Formula	Symmetry	Case	Method	V/N [Å³/atom]	experiment
ordered Mg₀.₅Cd₀.₅Se	P3m1	-	PET-MAD-S 1.6 (machine-learned potential)	27.5	-
hexagonal ReB₂	-	-	GGA-PBE	9.2	volume = 9.08 Å³/atom (diffraction)
BaSb2O6	P-31m	-	DFT-LDA	15.7	volume = 15.59 Å³/atom (294 K, diffraction)
KBaSb	P-62m	-	HSE06 hybrid DFT	43.3	-
FeCrVO7	Cc	-	r2SCAN+U	18.0	-
Mg₂La	Fd-3m	-	PET-OMAD-S (machine-learned potential)	27.3	volume = 28.49 Å³/atom (295 K, diffraction)
Mn₂Au₅	C2/m	-	r2SCAN meta-GGA	16.8	volume = 16.67 Å³/atom (diffraction)
WTeSe	P-3m1	-	HSE06+D3	20.9	-
zinc-blende CdS	F-43m	(001)-plane biaxial strain: +1.5%	GGA-PBE	26.1	unstrained CdS (F-43m): volume = 24.81 Å³/atom (diffraction)
Ga₂PN	P-4m2	-	GGA-PBEsol	15.4	-
RbIF2	R-3m	-	r2SCAN+rVV10	23.4	-
NaGaS₂	I-42d	-	HSEsol	22.4	-
LiScFe₂Ge₂	Pmn2₁	-	r2SCAN meta-GGA	16.0	-
YbRu₂Ge₂	I4/mmm	-	r2SCAN meta-GGA	17.7	-
NaMgH₃	R-3c	-	r2SCAN meta-GGA	11.0	NaMgH3 (Pnma): volume = 11.38 Å³/atom (diffraction)
Cs₂AgYBr₆	Fm-3m	-	GGA-PBE	37.0	-